Calculated properties

Task: estimate the PET-OMat-S (machine-learned potential) result for TaNbN [P4/nmm].
Answer: softest optical mode frequency at q = 0 (negative if unstable) 87.88 cm^-1

Task: estimate the PET-OMAD-S (machine-learned potential) result for ZnCu$_{2}$Zr [Fm-3m].
Answer: softest optical mode frequency at q = 0 (negative if unstable) 134.4 cm^-1

Task: estimate the MACE-MPA-0 (machine-learned potential) result for hcp Rb [P6$_{3}$/mmc].
Answer: softest optical mode frequency at q = 0 (negative if unstable) 13.16 cm^-1

Q: What does optB88-vdW give for ordered In$_{0.5}$Ga$_{0.5}$Se [R3m]?
A: The softest optical mode frequency at q = 0 (negative if unstable) is 41.38 cm^-1.

Q: What does MACE-MPA-0+D3(BJ) (machine-learned potential) give for MgLi2O2 [P-3m1]?
A: The softest optical mode frequency at q = 0 (negative if unstable) is 288.8 cm^-1.

Task: estimate the SevenNet-l3i5 (machine-learned potential) result for NiAs-type CuSn (under 4 GPa pressure).
Answer: softest optical mode frequency at q = 0 (negative if unstable) 103.8 cm^-1

Task: estimate the GGA-PBEsol result for KCuTe [P4/nmm].
Answer: softest optical mode frequency at q = 0 (negative if unstable) -37.85 cm^-1

Q: What does GGA-PBEsol give for antifluorite SnMg$_{2}$ (+1.5% equibiaxial strain in (001))?
A: The softest optical mode frequency at q = 0 (negative if unstable) is 183.0 cm^-1.

Q: What does PET-OMat-S (machine-learned potential) give for wurtzite InN [P63mc] (+1.5% biaxial strain in the (10-10) plane, other dimensions held)?
A: The softest optical mode frequency at q = 0 (negative if unstable) is 85.68 cm^-1.

Q: What does r2SCAN meta-GGA give for fluorite-type LaH$_{2}$ [Fm-3m] (+0.5% equibiaxial strain in (001))?
A: The softest optical mode frequency at q = 0 (negative if unstable) is 803.3 cm^-1, the ab-plane electron-phonon resistivity at 300 K is 22.11 μΩ-cm, the phonon-induced electrical resistivity in the c direction at 300 K is 21.46 μΩ-cm, the λ$_{e}$-ph is 0.260 and the electron mean free path λ (300 K) is 8.059 nm.
Experimentally, unstrained LaH2 (Fm-3m) has a resistivity of 30 μΩ cm (295 K).

Q: What does GGA-PBE give for TaSbO$_{5}$ [I4mm]?
A: The softest optical mode frequency at q = 0 (negative if unstable) is -160.8 cm^-1.

Task: estimate the PET-OMAD-S (machine-learned potential) result for Sc$_{2}$C [P-3m1] (same cell size and shape as Ta$_{2}$C).
Answer: softest optical mode frequency at q = 0 (negative if unstable) 261.2 cm^-1

Q: What does GGA-PBEsol give for rock salt ScS (+3% (111) biaxial strain, out-of-plane dimension fixed)?
A: The softest optical mode frequency at q = 0 (negative if unstable) is 286.6 cm^-1.

Q: What does MACE-MPA-0 (machine-learned potential) give for Ru$_{2}$GeHf [P4/mmm]?
A: The softest optical mode frequency at q = 0 (negative if unstable) is 126.8 cm^-1.

Task: estimate the GFN1-xTB (tight binding) result for beta-AgI [P63mc].
Answer: softest optical mode frequency at q = 0 (negative if unstable) 30.31 cm^-1

Task: estimate the GGA-PBEsol result for ordered Mg$_{0.5}$Zn$_{0.5}$Se [P3m1].
Answer: softest optical mode frequency at q = 0 (negative if unstable) 49.16 cm^-1, average ε$_{∞}$ 5.971, direction-averaged lattice contribution to the thermal conductivity at 300 K 10.48 W/m-K, lattice thermal conductivity κ$_{⊥}$ (normal to c) at 300 K 10.93 W/m-K, κ$_{ph}$ ∥ c at 300 K 9.576 W/m-K and average lattice thermal conductivity of the isotopically pure crystal at 300 K 11.04 W/m-K